Simulation summary

At the r2SCAN+rVV10 with HSE06 band edges level, the TiSb$_{2}$(101) (I4/mcm)/TbN(100) (Fm-3m) interface (remark: this method failed a lab check: a barrier's change between two metals on one substrate; 4f levels left out) shows an electron Schottky barrier of -0.40 eV and a hole Schottky barrier of 1.13 eV. According to r2SCAN+rVV10, Ba$_{4}$Bi$_{2}$S (I4/mmm) has a d$_{NN}$(Ba–S) of 2.90 angstrom and a d$_{NN}$(Ba–Bi) of 3.49 angstrom. At the r2SCAN+rVV10 with HSE06 band edges level, Pnma BiF3(101) on Fm-3m SrF2(111) shows a band offset VBM(BiF$_{3}$) − VBM(SrF$_{2}$) of 0.988 eV. According to r2SCAN, Yb$_{2}$Ag$_{7}$ (Cmcm) has an elastic stiffness constant C$_{44}$ of 25.7 GPa, an elastic stiffness constant C$_{55}$ of 27.5 GPa and an elastic stiffness constant C$_{66}$ of 29.3 GPa. At the r2SCAN level, VRu3Ga2 (P4/mmm) shows a Bader volume averaged over V sites of 8.9 Å³, a Bader volume averaged over Ru sites of 16.6 Å³ and a Bader volume averaged over Ga sites of 11.0 Å³. According to r2SCAN, ZnAlCrS$_{4}$ (Imma) (at a temperature of 600 K) has a median heat-carrier MFP of 74 nm, a median heat-carrier speed of 3.6 km s⁻¹ and a median relaxation time τ of the heat carriers of 19 ps. At the HSE06 level, KAmBr$_{3}$ (Cmcm) shows a theoretical E$_{g}$^dir of 2.14 eV. According to r2SCAN, Fe2IrB (Cmcm) has an electric field gradient (EFG) V$_{zz}$ at iron nuclei of 1.21 ×10²¹ V/m², an EFG asymmetry parameter η at the Fe site of 0.83, an electric field gradient (EFG) V$_{zz}$ at boron nuclei of -0.26 ×10²¹ V/m², an EFG asymmetry parameter η at the B site of 0.18, a modulus of the boron nuclear quadrupole coupling e²Qq/h of 0.253 MHz and a highest NQR transition frequency for B of 0.127 MHz. According to r2SCAN, SrYAu (P4/nmm) has a λ$_{dip}$ (reflectance) of 480 nm and a reflectance R(λ$_{dip}$) of 34 %. According to r2SCAN, Cu$_{2}$CrTe$_{3}$ (C2/m) has a maximum spin moment within an atomic sphere of 3.17 Bohr magnetons. At the HSE06 level, CuPdTe$_{2}$ (C2/m) shows a theoretical E$_{g}$ (with SOC) of 0.00 eV. According to r2SCAN, PdPtZn3Sn2 (P63/mmc) has a DOS(E$_{F}$) (with SOC) of 0.25 per eV per atom. At the r2SCAN level, Sr$_{2}$AuO$_{3}$ (Immm) shows an ε′(633 nm) of 2.6 and an imaginary part of the relative permittivity at 633 nm of 0.27. At the r2SCAN+rVV10 shifted to the HSE06 gap level, HoBiI$_{6}$ (C2) shows a refractive index n for 589 nm light polarised normal to (001) of 2.44, an index of refraction along b at a wavelength of 589 nm of 2.51 and a refractive index at 589 nm for light polarized along a of 2.51. At the r2SCAN level, the 189Os Mössbauer spectrum of Sc$_{3}$OsO (Cmcm) shows a δ(Os) relative to the ¹⁸⁹Ir source of -1.67 mm/s. According to r2SCAN+rVV10, Nb(111) (Im-3m) on Lu$_{2}$SiO$_{5}$(11-1) (C2/c) has a shortest interatomic distance across the interface of 2.10 angstrom and an interface dipole of 1.17 eV. At the r2SCAN level, CrMnGaC (R3m) shows an intensity reflection coefficient at 450 nm of 51 %, an intensity reflection coefficient at 550 nm of 53 %, an intensity reflection coefficient at 633 nm of 58 % and an intensity reflection coefficient at 650 nm of 56 %. At the r2SCAN+rVV10 level, Rb2PdMoS4 (Fddd) shows an electric field gradient (EFG) V$_{zz}$ at rubidium nuclei of -3.49 ×10²¹ V/m², an EFG asymmetry parameter η at the Rb site of 0.66, a modulus of the rubidium nuclear quadrupole coupling e²Qq/h of 11.3 MHz, a highest NQR transition frequency for Rb of 6.04 MHz, an electric field gradient (EFG) V$_{zz}$ at molybdenum nuclei of -8.65 ×10²¹ V/m² and an EFG asymmetry parameter η at the Mo site of 0.09. According to r2SCAN+SOC, FeGeS (P2$_{1}$/c) (remark: The undoped crystal's own electrons and holes change the coefficient by 10 μV/K or more up to 10¹⁹ per cm³ at 600 K and up to 10²⁰ at 900 K, and the second set's often at heavier doping and lower temperature too. Those values, of which some even have their sign reversed, hang on the gap, and on giving electrons and holes the same relaxation time. r2SCAN usually makes a gap too narrow) has a relaxation-time-normalized conductivity at 300 K (undoped, third-highest principal value) of 0.00018 ×10¹⁸ per Ω m s, a relaxation-time-normalized conductivity at 600 K (undoped, third-highest principal value) of 0.082 ×10¹⁸ per Ω m s and a relaxation-time-normalized conductivity at 900 K (undoped, third-highest principal value) of 0.75 ×10¹⁸ per Ω m s. According to r2SCAN, Ba2MgB6O12 (R-3) has a m$_{h}$* (ab plane) of 2.2 m₀. At the r2SCAN+rVV10 level, β-indium monoselenide (P6$_{3}$/mmc) (at a temperature of 300 K) shows a third- to second-order force ratio F$_{3}$/F$_{2}$ in percent at classical thermal displacements of 19, a four-phonon scattering as a percentage of all scattering of heat-carrying phonons of 17 and a Wigner coherence term as a percentage of total κ$_{L}$ of 0.00. According to optB86b-vdW, wurtzite zinc sulfide has a V/N of 19.8 Å³/atom. Measurements on it find a volume of 19.81 Å³/atom (diffraction). According to r2SCAN, La$_{2}$Rh$_{3}$Si$_{5}$ (Ibam) has a F$_{vib}$ including zero-point energy at 50 K of 38 meV/atom, a F$_{vib}$ including zero-point energy at 100 K of 35 meV/atom, a F$_{vib}$ including zero-point energy at 200 K of 20 meV/atom, a F$_{vib}$ including zero-point energy at 298 K of -5 meV/atom, a F$_{vib}$ including zero-point energy at 600 K of -125 meV/atom and a F$_{vib}$ including zero-point energy at 1000 K of -343 meV/atom. According to r2SCAN+SOC, RbGeVBr$_{6}$ (P312) has a magnetocrystalline anisotropy constant of 0.25 MJ/m³, a MAE of 0.47 meV per magnetic atom and a spin-only saturation magnetization μ₀M_s of 0.08 T. According to r2SCAN, Ca5Al (C2/m) has a shear modulus G of 12.8 GPa, a Young's modulus E of 31.7 GPa, a Poisson's ratio σ of 0.24, a ρ of 1.70 g/cm³, a bulk modulus (K) of 20.1 GPa and an elastic anisotropy (universal index) of 2.0. At the r2SCAN level, Zr$_{3}$MnAl$_{3}$Si$_{2}$ (P-62m) shows a shear modulus G of 77.8 GPa, a Young's modulus E of 194 GPa, a Poisson's ratio σ of 0.25, a ρ of 5.11 g/cm³, a bulk modulus (K) of 127 GPa and an elastic anisotropy (universal index) of 0.36. At the PBEsol level, MnNi3S4 (P-43m) (-2.25% biaxial strain in the (110) plane, other dimensions held) (remark: without LO-TO splitting) shows a highest phonon wavenumber at q = 0 (without LO–TO splitting) of 450 cm-1. At the r2SCAN level, CaCuO$_{2}$ (C2/m) shows a valence-band separation E$_{v1}$ − E$_{v2}$ within the VBM spin channel of 0.54 eV. According to PBEsol, Sc$_{2}$AuZnSi$_{2}$ (P-6m2) has a wavenumber of the lowest-lying optical phonon at the Brillouin zone centre (negative if imaginary) of -133.9 cm-1. According to HSE06, a neutral native molybdenum interstitial in Y$_{2}$SiMoO$_{8}$ (C2) (cell size N$_{atoms}$ = 24) (remark: doubtful: the cells may be in different spin or electronic states, so their differences needn't come from the stated change) has a theoretical largest energy gap near the Fermi level of 1.539 eV. According to r2SCAN, CrZr$_{4}$O$_{8}$ (P2$_{1}$2$_{1}$2) has a ρ of 5.94 g/cm³, an atomization energy per atom of 7.11 eV per atom and an electronic DOS g(E$_{F}$) of 0.072 per eV per atom. According to r2SCAN+rVV10, C$_{11}$H$_{18}$EuI$_{2}$N$_{4}$O$_{3}$ (P-1) has an elastic stiffness constant C$_{45}$ of 2.3 GPa, an elastic stiffness constant C$_{46}$ of 2.7 GPa and an elastic stiffness constant C$_{56}$ of 0.7 GPa.